Calculated properties

MoNb5N6 (P-6m2) by DFT-LDA → density of states within about 0.4 eV of the Fermi level 0.290 states/eV per atom
Ba2YAlSe5 (P-1), Ba vacancy, site 2i at 0.13 0.48 0.29 by r2SCAN+rVV10 with HSE06 band edges (remark: further charges may be stable) → unpaired electrons (charge +3) 1, unpaired electrons (charge +2) 0.00, unpaired electrons (charge -1) 1, unpaired electrons (charge -2) 0.00
Ni2SiO4 (Fd-3m), +1.6% biaxial strain in the (110) plane, other dimensions held by r2SCAN+rVV10 → largest spin moment on one atom 1.688 μB, energy relative to the unstrained cell 7.594 meV/atom, mean in-plane stress, positive in tension 7.954 GPa [expt.: unstrained Ni2SiO4 (Pnma): ordered moment = 2.08 μB (for Ni, 2 K, neutron powder diffraction)]
C₁₂H₁₆N₃O₂ (C2/c) by HSE → sizes of the largest moments within atomic spheres (O) 0.18 μB, sizes of the largest moments within atomic spheres (N) 0.15 μB
MnNbTe5 (P21/m) by r2SCAN+rVV10 → nearest neighbours (Mn–Te) 2.71 Å, nearest neighbours (Te–Te) 2.80 Å, nearest neighbours (Nb–Te) 2.85 Å
Pmc2₁ AlInN₂ (100) [wurtzite (11-20)] on a C2/c V₂Se₉ (110) substrate by r2SCAN+rVV10 → work of separation 1.04 J/m², shortest distance across 1.86 Å, interface dipole -1.09 eV
P6/mmm YCo₅ (101̄0) on top of Fd3̄m Si (100) by r2SCAN+rVV10 with HSE06 band edges (remark: this method failed a lab check: a barrier's change between two metals on one substrate) → electron barrier 0.598 eV, hole barrier 0.518 eV
CsRb2AuPb3Sn (Pmn21), (101) surface by r2SCAN+rVV10 → surface energy 0.3 J/m²